crystal; space group; case; observed; method; remark; result
AgSr2; No. 139; -; -; HSE06 hybrid DFT; doubtful: it includes the strain energy of another functional's geometry; heat of formation -0.15 eV/atom
TcBi3O7; No. 4; -; -; r2SCAN meta-GGA; with spin-orbit coupling; energy relative to the most stable decomposition products 44 meV per atom
chalcostibite CuSbS2; No. 62; ε_[100] = +3%, uniaxial; unstrained CuSbS2 (Pnma): thermal conductivity = 1.5 W/(m K) (300 K); DFT (PBEsol); -; "frequency of the lowest Γ-point optical mode (negative values denote imaginary frequencies) 33.23 1/cm; average κL at 300 K 2.947 W/mK; lattice thermal conductivity (κxx + κyy + κzz)/3 at 300 K with one isotope per element 2.958 W/mK"
Ca5Si2O8(SO4); Pnma; -; -; r2SCAN meta-GGA; -; "largest phonon frequency in the Brillouin zone 1188 1/cm; highest LO phonon frequency at Γ 1188 1/cm; average phonon frequency ⟨ω⟩ 434 1/cm; Debye temperature θD from the average phonon frequency 833 K; width of the largest phonon bandgap 175 1/cm; zero-point vibrational energy 80.7 meV per atom"
cubic Y2O3; Ia-3; F on O's site next to Ge on Y's site; -; HSE06 hybrid DFT; -; "transition level ε(2+/0) measured from the VBM 3.28 eV; transition level ε(2+/0) measured down from the CBM 2.38 eV; transition level ε(0/1−) measured from the VBM 4.71 eV; transition level ε(0/1−) measured down from the CBM 0.94 eV; transition level ε(1−/2−) measured from the VBM 5.01 eV; transition level ε(1−/2−) measured down from the CBM 0.65 eV"
CrF3; No. 12; -; -; r2SCAN+SOC; -; "MAE per unit volume 0.15 MJ/m³; E_MAE 0.045 meV per magnetic atom; spin part of the magnetisation 0.71 T"
Mg2SnSiAs4; I-4; holes; -; r2SCAN+SOC; -; "maximum power factor per unit relaxation time (PF/τ) at 300 K 12 ×10¹⁰ W/(m K² s); maximum power factor per unit relaxation time (PF/τ) at 600 K 38 ×10¹⁰ W/(m K² s); maximum power factor per unit relaxation time (PF/τ) at 900 K 59 ×10¹⁰ W/(m K² s)"
PuHg2Cl8; No. 2; -; -; r2SCAN+rVV10; -; "Hg 5d orbital occupancy per atom 9.9; occupied Hg 5d band centre relative to the VBM -5.43 eV; Pu 6d orbital occupancy per atom 2.2; Pu 5f orbital occupancy per atom 4.9; occupied Pu 5f band centre relative to the VBM -1.22 eV; Cl 3p orbital occupancy per atom 5.4"
Ag16Mg7PdSi8Se32; Cm; -; -; HSEsol; -; "calculated Eg^SOC 0.88 eV; ρ 5.10 g/cm3; energy relative to the most stable decomposition products 57 meV per atom"
Al16Mo8ScLa3; No. 139; -; -; r2SCAN meta-GGA; -; average formation energy E_f for a vacancy set 1.66 eV
Ir6Rh5V; No. 71; -; -; r2SCAN meta-GGA; -; heat of formation -0.17 eV/atom
ZnBa2TeO6; No. 225; free holes; -; r2SCAN+SOC; -; "900 K Seebeck coefficient when doped to 1e+18 carriers per cubic centimeter 850 μV/K; 900 K Seebeck coefficient when doped to 1e+19 carriers per cubic centimeter 653 μV/K; 900 K Seebeck coefficient when doped to 1e+20 carriers per cubic centimeter 455 μV/K; 900 K Seebeck coefficient when doped to 1e+21 carriers per cubic centimeter 257 μV/K"
ZnAl2TeSe3; P1; electrons; -; r2SCAN+SOC; -; "600 K Seebeck coefficient when doped to 1e+18 carriers per cubic centimeter -445 μV/K; 600 K Seebeck coefficient when doped to 1e+19 carriers per cubic centimeter -258 μV/K; 600 K Seebeck coefficient when doped to 1e+20 carriers per cubic centimeter -124 μV/K"
Ni3PtGe2; P4mm; -; -; r2SCAN meta-GGA; metallic, and in good metals electrons carry most of the heat; "bulk/shear modulus ratio 5.85; longitudinal sound velocity 4.62 km s⁻¹; S-wave velocity VS 1.72 km s⁻¹; average elastic wave velocity vm 1.96 km s⁻¹; ΘD 248 K; theoretical minimum κL 0.81 W/mK"
(101)-oriented beta-K2SO4-type CoRb2Cl4 surface; -; outermost layer 2 Cl, subsurface Rb; -; r2SCAN+U+rVV10; -; site-projected magnetic moment of the outermost Co atoms 2.56 μ_B
I-WCu2S4; -; W vacancy defect; -; r2SCAN+rVV10 with HSE06 band edges; further charges may be stable; "zero-phonon transition energy for hole capture by the q = -1 defect 1.58 eV; lattice reorganization energy λ (h⁺ capture, initial q = -1) 0.27 eV; free-to-bound emission peak (radiative hole capture, initial q = -1) 1.31 eV; emission FWHM at 300 K for hole capture in charge state -1 0.28 eV"
Pd6Ca2Ge; No. 166; -; -; r2SCAN meta-GGA; -; "Ca-3d N(EF) per eV per Ca atom 0.10; Pd-4d N(EF) per eV per Pd atom 0.13; Ge-4s N(EF) per eV per Ge atom 0.027; Ge-4p N(EF) per eV per Ge atom 0.40"
K3Nb3O6(BO3)2; P31m; -; -; r2SCAN meta-GGA; -; calculated band gap of the nonpolar reference structure 2.55 eV
RuBaO4; No. 88; -; -; DFT (PBEsol); not the ground state; average volume per atom 16.4 Å³/atom
NbKOBr2Cl2; No. 5; -; -; r2SCAN+rVV10; -; "mean K Bader volume 20.3 Å3; mean Nb Bader volume 10.8 Å3; mean O Bader volume 15.0 Å3; mean Br Bader volume 35.0 Å3; mean Cl Bader volume 32.1 Å3"
Zn2SiO4 phase III; -; -; Zn2SiO4 (R-3): volume = 12.46 Å³/atom (diffraction); HSE06 hybrid DFT; -; average volume per atom 12.6 Å³/atom
Au2Pt3Ca8; No. 65; -; -; r2SCAN meta-GGA; -; "Pt 5d orbital occupancy per atom 9.5; normalized first moment of the occupied Pt 5d projected density of states about EF -3.05 eV; Au 5d orbital occupancy per atom 9.9; normalized first moment of the occupied Au 5d projected density of states about EF -4.98 eV"
ZnCr2Sc; No. 129; -; -; r2SCAN meta-GGA; -; calculated electronic band gap 0.00 eV
Zn4Cu5Ca2; No. 69; -; -; r2SCAN meta-GGA; -; "small-sphere absorption in water over the 400–700 nm range 26 μm²/μm³; small-sphere absorption in water over the 700–1350 nm range 3.8 μm²/μm³"